{"formula": "SnV3S6", "sg": "P63/mcm", "xc": "r²SCAN", "remark": "With all its spins parallel, the crystal lies 27 meV per spin above this order in r2SCAN, which is far less than in the model. So its spins don't follow the model, and none of these values can be relied on", "θCW [K]": -724}
{"formula": "Sc₂Ni₂Rh₄C", "sg": "I4/mmm, #139", "xc": "r²SCAN", "volume [Å³ per atom]": 13.2}
{"formula": "BiZn2VO6", "sg": "P-1", "case": "F on O's site, site 2i at 0.36 0.19 0.49", "xc": "r²SCAN with HSE06 band edges", "remark": "further charges may be stable", "photoluminescence linewidth at room temperature for recombination of a valence-band hole with the defect in charge state 0 [eV]": 0.60}
{"formula": "Cu₃SbSe₃", "sg": "P2₁2₁2₁, #19", "xc": "r²SCAN+rVV10", "E_f [eV/atom]": -0.17, "experiment": "Cu3SbSe3 (Pnma): formation enthalpy = -164 kJ/mol (powder, 298 K, EMF)"}